With HSE06, we obtain for Sr2LaCu3O6 (P4/mmm) a calculated E<sub>g</sub> (direct) of 2.91 eV.

Calculations on rhombohedral iron aluminum fluoride FeAlF<sub>6</sub> (#148) with HSE06 yield a calculated E<sub>g</sub> (direct) of 5.62 eV.

With HSE06, we obtain for tetragonal strontium gallium tantalum oxide Sr<sub>2</sub>GaTaO<sub>6</sub> (#87) a calculated E<sub>g</sub> (direct) of 5.69 eV, a calculated E<sub>g</sub> (with SOC) of 5.59 eV and a calculated spin-orbit-corrected direct band-gap energy of 5.59 eV.

Calculations on Eu3Al2As4 (C2/c) with HSE06 yield a calculated E<sub>g</sub> (direct) of 0.84 eV.

With HSE06, we obtain for orthorhombic cesium barium vanadium sulfide CsBaVS<sub>4</sub> (#62) a calculated E<sub>g</sub> (direct) of 2.41 eV and a calculated E<sub>g</sub> (with SOC) of 2.41 eV.

Calculations on RbPO3 (P1) with r2SCAN yield a calculated E<sub>g</sub> (direct) of 5.69 eV.

Calculations on C20H32Cl2CuN4O12 (P-1) with HSE06 yield a calculated E<sub>g</sub> (direct) of 2.66 eV.

Calculations on YAG (Y<sub>3</sub>Al<sub>5</sub>O<sub>12</sub>) (#230) (geometry optimized with r2SCAN) with an optimally tuned hybrid with spin-orbit coupling yield a calculated E<sub>g</sub> (direct) of 7.61 eV. As measured, Y3Al5O12 (Ia-3d) has a band gap of 6.5 eV (garnet, 298 K).

Calculations on trigonal barium niobium oxide Ba<sub>5</sub>Nb<sub>4</sub>O<sub>15</sub> (#164) (geometry optimized with r2SCAN) with HLE17 yield a calculated E<sub>g</sub> (direct) of 2.95 eV. In the lab, it shows a smallest direct gap of 3.9 eV (powder, diffuse reflectance).

Calculations on triclinic HgGa<sub>2</sub>TeS<sub>3</sub> (#1) with HSE06 yield a calculated E<sub>g</sub> (direct) of 2.12 eV, a calculated E<sub>g</sub> (with SOC) of 2.06 eV and a calculated spin-orbit-corrected direct band-gap energy of 2.06 eV.

Calculations on C2H2AgN3 (P-1, No. 2) with HSE06 yield a calculated E<sub>g</sub> (direct) of 5.01 eV and a calculated E<sub>g</sub> (with SOC) of 4.93 eV.

Calculations on orthorhombic sodium zinc cobalt fluoride Na<sub>2</sub>ZnCoF<sub>7</sub> (#74) with r²SCAN+U yield a calculated E<sub>g</sub> (direct) of 1.56 eV.

Calculations on CoAu2F8 (P21/c) with HSE06 yield a calculated E<sub>g</sub> (direct) of 2.89 eV and a calculated E<sub>g</sub> (with SOC) of 2.94 eV.

Calculations on triclinic (NH<sub>4</sub>)<sub>2</sub>Zn(H<sub>2</sub>P<sub>2</sub>O<sub>7</sub>)<sub>2</sub>·2H<sub>2</sub>O (#2) with HSE06 yield a calculated E<sub>g</sub> (direct) of 7.21 eV and a calculated E<sub>g</sub> (with SOC) of 7.17 eV.

Calculations on orthorhombic zinc platinum oxide ZnPt<sub>3</sub>O<sub>6</sub> (#65) with HSE06 yield a calculated E<sub>g</sub> (direct) of 1.31 eV, a density of 11.19 g/cm3 and a decomposition energy (negative if stable) of -30 meV atom⁻¹.

Calculations on tetragonal potassium cobalt hydride K<sub>2</sub>CoH<sub>5</sub> (#123) with HSE06 yield a calculated E<sub>g</sub> (direct) of 3.26 eV and a calculated E<sub>g</sub> (with SOC) of 3.20 eV.